First-principles data

When Cs2 P2 Rb2 Zn1 (R-3m) is calculated with DFT (r2SCAN), the r2SCAN E<sub>g</sub> w/o SOC is 1.13 eV.

When Tl2ZrBr2Cl4 (C2/m) is calculated with DFT (r2SCAN), the r2SCAN E<sub>g</sub> w/o SOC is 3.29 eV.

We ran DFT (r2SCAN) on Cs1 H5 O6 P2 (C2/c) and found that its r2SCAN E<sub>g</sub> w/o SOC is 7.14 eV.

We ran DFT (r2SCAN) on In1 La5 S8 (I-4) and found that its r2SCAN E<sub>g</sub> w/o SOC is 1.05 eV.

We ran DFT (r2SCAN) on CsRh5Se8 (C2/m) and found that its r2SCAN E<sub>g</sub> w/o SOC is 0.23 eV.

We ran DFT (r2SCAN) on Cl6 Pb2 Pd1 (P2<sub>1</sub>/c) and found that its r2SCAN E<sub>g</sub> w/o SOC is 1.60 eV.

We ran DFT (r2SCAN) on C11H10N2O5S (P-1) and found that its r2SCAN E<sub>g</sub> w/o SOC is 4.41 eV.

We ran DFT (r2SCAN) on Ba6 S14 Zn6 Zr1 (I4/mcm) and found that its r2SCAN E<sub>g</sub> w/o SOC is 2.07 eV.

When Au2 S1 Se1 (Cm) is calculated with DFT (r2SCAN), the r2SCAN E<sub>g</sub> w/o SOC is 0.27 eV.

We ran DFT (r2SCAN) on Ba3MgTa2O9 (P-3m1) and found that its r2SCAN E<sub>g</sub> w/o SOC is 3.89 eV.

When SiP2S6 (R3) is calculated with DFT (r2SCAN), the r2SCAN E<sub>g</sub> w/o SOC is 1.96 eV.

When CsCuCl6 (P-1) is calculated with DFT (r2SCAN), the r2SCAN E<sub>g</sub> w/o SOC is 0.78 eV.

We ran DFT (r2SCAN) on dimorphite (As4S3) (Pnma) and found that its r2SCAN E<sub>g</sub> w/o SOC is 2.15 eV.

We ran DFT (r2SCAN) on C12H12HgI2N2 (P-1) and found that its r2SCAN E<sub>g</sub> w/o SOC is 2.48 eV.

We ran DFT (r2SCAN) on Li1 Na1 S3 Th1 (P2<sub>1</sub>/m) and found that its r2SCAN E<sub>g</sub> w/o SOC is 2.79 eV.

When Ba1 Ga1 Li1 O3 (Cmcm) is calculated with DFT (r2SCAN), the r2SCAN E<sub>g</sub> w/o SOC is 3.98 eV.

When F10 O1 Re1 Sb1 (Cmmm) is calculated with DFT (r2SCAN), the r2SCAN E<sub>g</sub> w/o SOC is 2.91 eV.

We ran DFT (r2SCAN) on CaCuScTe2Se (Cmcm) and found that its r2SCAN E<sub>g</sub> w/o SOC is 0.58 eV.

When Rb2NaGeBr5 (Cmc21) is calculated with DFT (r2SCAN), the r2SCAN E<sub>g</sub> w/o SOC is 2.51 eV.

When In2WO6 (P212121) is calculated with DFT (r2SCAN), the r2SCAN E<sub>g</sub> w/o SOC is 3.17 eV.

We ran DFT (r2SCAN) on BaAl(BO<sub>3</sub>)F<sub>2</sub> (barium aluminum borate difluoride) (P-62c) and found that its r2SCAN E<sub>g</sub> w/o SOC is 7.21 eV. When BaAl(BO3)F2 (P-62c) is measured, the optical gap is 7.52 eV (UV absorption edge).

When C5H9NO3S (P-1) is calculated with DFT (r2SCAN), the r2SCAN E<sub>g</sub> w/o SOC is 2.83 eV.